Calculated properties

When BaBiSbO₆ [P3̄1c] is calculated with r2SCAN, the isochoric heat capacity CV at T = 50 K is 40.5 J/(mol K), the isochoric heat capacity CV at T = 100 K is 81.9 J/(mol K), the isochoric heat capacity CV at T = 200 K is 140.4 J/(mol K), the isochoric heat capacity CV at T = 298 K is 174.6 J/(mol K), the isochoric heat capacity CV at T = 600 K is 208.8 J/(mol K) and the isochoric heat capacity CV at T = 1000 K is 218.7 J/(mol K).

We ran r²SCAN+rVV10 on Tl₂CdSnS₄ [I4̄2m] and found that its isochoric heat capacity CV at T = 50 K is 90.4 J/(mol K), its isochoric heat capacity CV at T = 100 K is 137.6 J/(mol K), its isochoric heat capacity CV at T = 200 K is 176.0 J/(mol K), its isochoric heat capacity CV at T = 298 K is 188.0 J/(mol K), its isochoric heat capacity CV at T = 600 K is 196.8 J/(mol K) and its isochoric heat capacity CV at T = 1000 K is 198.4 J/(mol K).

When β1-Cu₃Al is calculated with r2SCAN, the isochoric heat capacity CV at T = 50 K is 25.6 J/(mol K), the isochoric heat capacity CV at T = 100 K is 58.0 J/(mol K), the isochoric heat capacity CV at T = 200 K is 84.8 J/(mol K), the isochoric heat capacity CV at T = 298 K is 92.4 J/(mol K), the isochoric heat capacity CV at T = 600 K is 98.0 J/(mol K) and the isochoric heat capacity CV at T = 1000 K is 99.2 J/(mol K). As measured, Cu3Al (phase not stated) has a heat capacity of 97.24 J/(mol K) (290 to 373 K, mean over 17-100 C).

We ran r2SCAN on Zr₃Ge [P4₂/n] and found that its isochoric heat capacity CV at T = 50 K is 29.2 J/(mol K), its isochoric heat capacity CV at T = 100 K is 66.8 J/(mol K), its isochoric heat capacity CV at T = 200 K is 89.6 J/(mol K), its isochoric heat capacity CV at T = 298 K is 94.8 J/(mol K), its isochoric heat capacity CV at T = 600 K is 98.4 J/(mol K) and its isochoric heat capacity CV at T = 1000 K is 99.2 J/(mol K).

When Sr5Ga6O14 [P21/c] is calculated with r2SCAN, the isochoric heat capacity CV at T = 50 K is 100 J/(mol K), the isochoric heat capacity CV at T = 100 K is 240 J/(mol K), the isochoric heat capacity CV at T = 200 K is 405 J/(mol K), the isochoric heat capacity CV at T = 298 K is 492 J/(mol K), the isochoric heat capacity CV at T = 600 K is 582 J/(mol K) and the isochoric heat capacity CV at T = 1000 K is 608 J/(mol K).

We ran r²SCAN+rVV10 on HgZn2Te3 [Cc] and found that its isochoric heat capacity CV at T = 50 K is 72.0 J/(mol K), its isochoric heat capacity CV at T = 100 K is 117.0 J/(mol K), its isochoric heat capacity CV at T = 200 K is 139.8 J/(mol K), its isochoric heat capacity CV at T = 298 K is 145.2 J/(mol K), its isochoric heat capacity CV at T = 600 K is 148.8 J/(mol K) and its isochoric heat capacity CV at T = 1000 K is 149.4 J/(mol K).

When Nb₂BN [Cmcm] is calculated with r2SCAN, the isochoric heat capacity CV at T = 50 K is 6.4 J/(mol K), the isochoric heat capacity CV at T = 100 K is 26.8 J/(mol K), the isochoric heat capacity CV at T = 200 K is 57.2 J/(mol K), the isochoric heat capacity CV at T = 298 K is 74.4 J/(mol K), the isochoric heat capacity CV at T = 600 K is 92.0 J/(mol K) and the isochoric heat capacity CV at T = 1000 K is 96.8 J/(mol K).

When scheelite-type sodium rhenate(VII) (NaReO4) is calculated with r2SCAN, the isochoric heat capacity CV at T = 50 K is 31.8 J/(mol K), the isochoric heat capacity CV at T = 100 K is 64.2 J/(mol K), the isochoric heat capacity CV at T = 200 K is 96.6 J/(mol K), the isochoric heat capacity CV at T = 298 K is 112.8 J/(mol K), the isochoric heat capacity CV at T = 600 K is 135.6 J/(mol K) and the isochoric heat capacity CV at T = 1000 K is 144.0 J/(mol K). In the lab, it shows a heat capacity of 119 J/(mol K) (298.15 K, calorimetry).